Formula & Symmetry & System & Functional & Remark & Result & measured \\
\hline
amorphous La2O3 & - & Ru on La's site, mean over sites, Fermi level at the valence band's top, against hcp Ru and double hcp La & r2SCAN meta-GGA & the same calculation in HSE06 failed its lab check; a learned potential made the glass & E_form for charge state +3 2.81 eV; E_form for charge state +2 3.02 eV; E_form for charge state +1 4.58 eV; E_form for charge state 0 6.28 eV; E_form for charge state -1 8.59 eV & - \\
CdMgSSe & P3m1 & - & DFT (PBEsol) & - & cell volume per atom 25 Å3/atom & - \\
magnesium telluride (MgTe) & R-3m & temperature: 900, bands: hse06, carriers: electrons, doping: 19 & strained cells' stresses (r²SCAN+rVV10) & - & longitudinal elastic stiffness given to AMSET 88 GPa & - \\
potassium carbide (K2C2) & I41/acd & - & HSE06 hybrid DFT & - & net magnetization 0.0 μ_B/atom & - \\
YAl2CmO6 & Imm2 & - & r2SCAN meta-GGA & - & energy above the convex hull 19 meV atom⁻¹; E_coh per atom 6.75 eV per atom; density 7.79 g/cm3; net magnetisation 7 μB per formula unit; ΔHf (incl. SOC) -3.529 eV per atom & - \\
BO2SeY & Cmc21 & -1.2% uniaxial strain along [010] & HSE06 hybrid DFT & - & lattice parameter a 5.634 Å; b-axis length 16.37 Å; cell parameter along the c axis 4.179 Å; density 3.632 g/cm3; avg. NN distance rNN 1.823 Å; distance from oxygen to the closest atom in its first coordination shell 1.319 Å & BO2SeY (Cmc21): a = 5.662, b = 16.586 Å (on the paper's own axes) \\
NaCl-type magnesium selenide & - & -1% biaxial strain in the (001) plane & DFT (PBEsol) & - & total energy per atom referenced to zero strain 2.349 meV atom⁻¹; average of the two in-plane principal stresses (tension taken as positive) -1.517 GPa & - \\
YAu2ZnAl2 & P-3m1 & - & r2SCAN meta-GGA & - & Y 4d contribution to N(EF) in states per eV per Y atom 1.01; Au 5d contribution to N(EF) in states per eV per Au atom 0.10; Zn 3d contribution to N(EF) in states per eV per Zn atom 0.012; Al 3p contribution to N(EF) in states per eV per Al atom 0.44 & - \\